Compound	Space group	Case	Functional	Remark	top zone-centre optical mode [cm^-1]	lab value
NaTl-type LiGa	-	-2% isotropic strain within the (001) plane	PBEsol	without LO-TO splitting	378	-
TaW3	Cmmm, orthorhombic	-	EAM (force field)	without LO-TO splitting	222	-
zinc-blende CdS	-	+3% isotropic strain within the (001) plane	PBE	without LO-TO splitting	212	CdS (F-43m): highest zone-centre phonon 246 cm⁻¹ (film, 4.1 nm, 100 K, in situ resonant Raman)
Ga2GeO5	C2/m	-	r2SCAN	without LO-TO splitting	832	-
delafossite CuScO2	R-3m, rhombohedral	-	PBEsol	without LO-TO splitting	696	-
Rb3(CO3)F	R-3c, rhombohedral	-	r2SCAN	without LO-TO splitting	1396	-
γ-TiAl	P4/mmm, tetragonal	-	MEAM (force field)	without LO-TO splitting	387	-
zinc-blende CdSe	F-43m	+1.6% biaxial strain in the (001) plane	PBEsol	without LO-TO splitting	167	unstrained CdSe (zincblende, F-43m): zone-centre TO phonon 169 cm⁻¹ (300 K)
LiLuZnF6	P312	-	r2SCAN	without LO-TO splitting	524	-
Ni3PdIn2	P-6m2	-	MACE-MPA-0 (machine-learned potential)	without LO-TO splitting	243	-
Al2AsP	R-3m, rhombohedral	-	PBEsol	without LO-TO splitting	324	-
SrO	P6_3/mmc, hexagonal	-	r2SCAN	without LO-TO splitting	478	SrO (Fm-3m): highest zone-centre phonon 224.2 cm⁻¹ (TO mode)
LiRhAl2	Fm-3m	-	LDA	without LO-TO splitting	456	-
hcp Mg	P63/mmc	+1% biaxial strain in the (0001) plane	r2SCAN	without LO-TO splitting	263	unstrained Mg (hcp, P63/mmc): highest zone-centre phonon 7.23 THz (290 K, Γ3+ mode, from force-constant fit to measured phonon data)
α-Ti	P63/mmc	at 5 GPa	PBE	without LO-TO splitting	210	-
SbAl3As4	P-43m, cubic	-	PET-OMAD-S (machine-learned potential)	without LO-TO splitting	331	-
lithium niobite (LiNbO2)	-	-	r2SCAN	without LO-TO splitting	715	-
Ge7Si	Pmm2, orthorhombic	-	GFN1-xTB (tight binding)	without LO-TO splitting	310	-
WRu2Al	Fm-3m, cubic	-	LDA	without LO-TO splitting	317	-
SrBiAlO4	Cm, monoclinic	-	r2SCAN	without LO-TO splitting	665	-
TlBaI3	P4/nmm, tetragonal	-	r2SCAN+rVV10	without LO-TO splitting	108	-
InAlPAs	P3m1, trigonal	-	PBEsol	without LO-TO splitting	407	-
Ga2AlP2Sb	P3m1, trigonal	-	PBEsol	without LO-TO splitting	418	-
m-HfO2	-	-	PET-OMAD-S (machine-learned potential)	without LO-TO splitting	751	highest zone-centre phonon 774 cm⁻¹ (monoclinic, highest Raman-active mode, Raman spectroscopy)